monoclinic BaCuMgF7 (P21/c, No. 14) was studied in HSE06, where its calculated Eg (direct) equals 3.59 eV.
Within PBE0, tetragonal CsErO2 (I-42d, No. 122) (remark: 4f levels left out) is found to have a calculated Eg (direct) of 5.25 eV.
Within HSE06, monoclinic Ge(TeO3)2 (P21/c, No. 14) is found to have a calculated Eg (direct) of 5.54 eV, a calculated energy gap including spin-orbit interaction of 5.41 eV, a volumetric mass density of 5.06 g cm⁻³ and a ΔE vs. competing phases of -13 meV per atom.
Na3MnCr2O6 (C2/m) was studied in HSE06, where its calculated Eg (direct) equals 2.95 eV.
Within rVV10, monoclinic Pb5S2I6 (C2/m, No. 12) is found to have a calculated Eg (direct) of 1.67 eV. Experiment gives it an optical gap of 2.0 eV (approximate value, reflection spectra).
tetragonal Hf3Pd4Bi4 (I-42m, No. 121) was studied in HSE06, where its calculated Eg (direct) equals 0.96 eV, its calculated energy gap including spin-orbit interaction equals 0.36 eV and its calculated min. direct gap (incl. SOC) equals 0.92 eV.
Within HSE06, Ba20PtRu11O48 (Pm) is found to have a calculated Eg (direct) of 1.88 eV.
Within HSE06+D3, rhombohedral BiScTe3 (R3m, No. 160) is found to have a calculated Eg (direct) of 1.19 eV, a volumetric mass density of 7.08 g cm⁻³ and a ΔE vs. competing phases of 22 meV per atom.
Within HSE06, triclinic RbTlGeO3 (P-1, No. 2) is found to have a calculated Eg (direct) of 4.16 eV, a calculated energy gap including spin-orbit interaction of 3.73 eV and a calculated min. direct gap (incl. SOC) of 4.07 eV.
Within HSE06, Cu2In2SeS3 (C2) is found to have a calculated Eg (direct) of 1.09 eV, a calculated energy gap including spin-orbit interaction of 1.08 eV and a calculated min. direct gap (incl. SOC) of 1.08 eV. Experimentally, CuInS1.5Se0.5 (alloy, I-42d) has a band gap of 1.3 eV (film, spray pyrolysis). Experimentally, CuInSe0.5S1.5 (alloy, I-42d) has a band gap of 1.33 eV (film, 295 K, optical transmission).
Within r2SCAN, trigonal MgPtNpO6 (P-31c, No. 163) is found to have a calculated Eg (direct) of 1.94 eV and a calculated energy gap including spin-orbit interaction of 1.72 eV.
cubic NaIn5S8 (F-43m, No. 216) was studied in HSE06, where its calculated Eg (direct) equals 1.40 eV and its calculated energy gap including spin-orbit interaction equals 1.36 eV. Experiment gives NaIn5S8 (alloy, Fd-3m) a band gap of 2.4 eV (optical gap).
trigonal CsRbRhF6 (P3m1, No. 156) was studied in HSE06, where its calculated Eg (direct) equals 2.40 eV.
hexagonal Cs6CaS4 (P63mc, No. 186) was studied in HSE06, where its calculated Eg (direct) equals 2.95 eV and its calculated energy gap including spin-orbit interaction equals 2.95 eV.
Within HSE06, CdSiN2 (Pna21) is found to have a calculated Eg (direct) of 3.35 eV.
Within GW (G0W0 from r2SCAN), orthorhombic SrNb6O16 (Amm2, No. 38) is found to have a calculated Eg (direct) of 3.81 eV, a Z(VBM) of 0.73, a quasiparticle residue at the bottom of the conduction band of 0.78, a calculated energy gap including spin-orbit interaction of 3.16 eV and a calculated min. direct gap (incl. SOC) of 3.81 eV.
Within r2SCAN, rhombohedral ScAm(BO3)2 (R-3, No. 148) is found to have a calculated Eg (direct) of 0.60 eV and a calculated energy gap including spin-orbit interaction of 0.42 eV.
orthorhombic CsRb2CaCl5 (Immm, No. 71) was studied in HSE06, where its calculated Eg (direct) equals 6.06 eV and its calculated energy gap including spin-orbit interaction equals 6.06 eV.
Within HSE06, monoclinic LiGe2O2(AsO4) (C2/c, No. 15) is found to have a calculated Eg (direct) of 4.68 eV and a calculated energy gap including spin-orbit interaction of 4.67 eV.
monoclinic KUSe4 (C2/m, No. 12) was studied in HSE06, where its calculated Eg (direct) equals 1.59 eV.
Within HSE06, hexagonal BaHfSi3O9 (P-6c2, No. 188) is found to have a calculated Eg (direct) of 6.67 eV, a calculated energy gap including spin-orbit interaction of 6.48 eV and a calculated min. direct gap (incl. SOC) of 6.67 eV.
Within HSE06, rhombohedral CsErTe2 (R-3m, No. 166) (remark: 4f levels left out) is found to have a calculated Eg (direct) of 2.67 eV and a calculated energy gap including spin-orbit interaction of 1.60 eV.
C14H28MnN2O12S2 (P-1) was studied in HSE06, where its calculated Eg (direct) equals 5.03 eV.
Within HSE06, orthorhombic Ag5PSe4Br2 (Amm2, No. 38) is found to have a calculated Eg (direct) of 1.97 eV and a calculated energy gap including spin-orbit interaction of 1.85 eV.